First-principles data

formula, symmetry, system, functional, remark, net magnetization [Bohr magnetons per atom], observed
CoNi3Fe2, "P2/m, #10", -, HISS, doubtful: it relaxed to a cell whose proportions differ from the given one's by over 8%, 1.88, -
TbFe2Ge2, "I4/mmm, #139", -, r2SCAN, 4f moments left out, 1.06, "saturation moment per atom 1.7 μB (in a saturating field, along c, 2 K, SQUID magnetisation at 70 kOe)"
VIr4Co3, "I4/mmm, #139", -, r2SCAN, doubtful, 0.48, -
RbCeCoO4, P21/m, -, r2SCAN+U, -, 0.00, -
HfOH2, "Pmmn, #59", -, r2SCAN, -, 0.00, -
Ti3Ni2Pd3, "Immm, #71", -, r2SCAN, -, 0.00, -
K3NaCr2Cl9, "P-3m1, #164", -, r2SCAN+U+rVV10, -, 0.47, -
MnZrS3, P21/m, -, optB86b-vdW, -, 0.96, -
Na2NpTaN4, "P2/m, #10", -, r2SCAN, -, 0.00, -
Ta2Nb2V7Ge, "P-3m1, #164", -, PBEsol, -, 0.00, -
GdCuTeS, "P21/c, #14", -, r2SCAN, -, 0.00, -
Ca8Y, "I4/mmm, #139", -, r2SCAN, -, 0.00, -
Sc4CoNi2Zn, "R-3m, #166", -, r2SCAN, -, 0.00, -
Fe11Ni9Si12, "Amm2, #38", -, PBEsol, -, 0.00, -
ZrCo4Sn, "F-43m, #216", -, r2SCAN, -, 1.01, -
Ca2AlCrF10, "P-1, #2", at 3 GPa, AM05, -, 0.21, -
RaIr2P2, "P3221, #154", -, r2SCAN, -, 0.00, -
Mn2Cu3Ge, "P63/mmc, #194", -, r2SCAN, -, 0.00, -
Ho4PbC3, "P63/mmc, #194", -, r2SCAN, 4f moments left out, 0.00, -
monoclinic CuO, -, -, revPBE, -, 0.00, -
AgHg2GaTe4, "I-42m, #121", -, r2SCAN+rVV10, -, 0.00, -
NbMn2Pd9, "P4/mmm, #123", -, r2SCAN, -, 0.00, -
Pt4Zn3Al, P4/mmm, -, r2SCAN, -, 0.00, -
orthorhombic LaScO3, -, -, r2SCAN, -, 0.00, -
CeNi(BO3)2, "R-3, #148", -, r2SCAN+U, -, 0.00, -
MnGe2Se4, "C2/m, #12", -, r2SCAN+U+rVV10, -, 0.00, -
Ti6CoPd5, "C2/m, #12", -, r2SCAN, -, 0.00, -
FeCu12In3, P4/mmm, -, HSE12s, "doubtful: the run may have ended in a false, metastable or unconverged electronic or spin state", 0.19, -
NaCuCrSe3, P21/m, -, r2SCAN, -, 0.42, -
Cs2VBr5Cl, Fmm2, -, r2SCAN+U+rVV10, -, 0.11, -
LaMgFe4, F-43m, -, r2SCAN, -, 1.55, -
V3O4, "Fmmm, #69", -, r2SCAN+U, -, 0.00, -